formula & symmetry & theory & formation energy [eV per atom] & measured \\
\hline
aluminum zirconium telluride Al$_2$ZrTe$_6$ & Pm, no. 6 & r2SCAN+D4 & -0.55 & - \\
Na$_2$MgSiS$_4$ & Pmn2$_1$, no. 31 & PBEsol & -1.08 & - \\
calcium silver gold phosphide Ca$_3$Ag$_3$AuP$_2$ & P$\bar{6}$2m, no. 189 & r²SCAN & -0.74 & - \\
lithium uranium oxide Li$_3$UO$_4$ & I4/mmm, no. 139 & r²SCAN & -2.81 & - \\
titanium tin sulfide TiSnS$_3$ & Pnma, no. 62 & r2SCAN+rVV10 & -1.03 & - \\
LiFeP2O7 & C2 & r2SCAN+U & -2.38 & - \\
strontium bismuth telluride SrBi$_6$Te & P4/mmm, no. 123 & r²SCAN & -0.24 & - \\
Pb$_3$GeO$_8$ & Immm, no. 71 & PBEsol & -1.08 & - \\
OsGeP$_4$ & C2/c, no. 15 & r²SCAN & -0.32 & - \\
GeSnC$_2$ & P$\bar{4}$m2, no. 115 & PBEsol+D3(BJ) & 0.57 & - \\
intermetallic BaPtGa & P2$_1$3, no. 198 & r²SCAN & -0.92 & - \\
NaCl-type stannous sulfide & - & r2SCAN+rVV10 & -0.43 & SnS (Pnma): formation enthalpy -100 kJ/mol \\
LiSiON & Iba2, no. 45 & r²SCAN & -2.03 & - \\
barium bismuth antimonide BaBi$_4$Sb$_3$ & Pm$\bar{3}$m, no. 221 & r²SCAN & -0.08 & - \\
silver tantalate (AgTaO$_3$) & R$\bar{3}$c, no. 167 & r²SCAN & -2.23 & - \\
potassium scandium fluoride KSc$_2$F$_7$ & Cmmm, no. 65 & PBE0 & -3.96 & - \\
HfNiGe & F-43m & PBE & -0.74 & - \\
HgCs$_2$GeO$_4$ & No. 5 & r2SCAN+rVV10 & -1.56 & - \\
GeSnSSe & R3m & PBEsol & -0.34 & - \\
CaBr$_2$·H$_2$O & Imm2, no. 44 & r2SCAN+rVV10 & -1.71 & - \\
CuV2O6 & P-1 & r²SCAN & -2.12 & - \\
Zr$_2$Mo$_2$CN & I$\bar{4}$m2, no. 119 & MACE-MPA-0 (machine-learned potential) & -0.47 & - \\
K$_2$(ClF$_4$)(HF$_2$) & C2/m, no. 12 & HSE06 & -1.77 & - \\
hafnium zirconium nitride Hf$_4$Zr$_4$N & P3m1, no. 156 & PBE & -0.41 & - \\